We ran revPBE+SOC on cubic caesium lead bromide [Pm-3m, No. 221] (at 3 GPa) and found that its hole effective mass (harmonic mean over directions) is 0.081 mₑ. Experiment gives CsPbBr3 (Pnma) at ambient pressure a hole mass of 0.24 m_e (single crystal, angle-resolved photoelectron spectroscopy).